DFT results

We ran PET-OMAD-S+D3(BJ) (machine-learned potential) on C (Fd-3m) (-2% biaxial strain in the (001) plane) and found that its volume is 5.4 Å³ per atom. In experiments on unstrained C (Fd-3m), the volume is 5.67 Å³/atom (283 K, diffraction).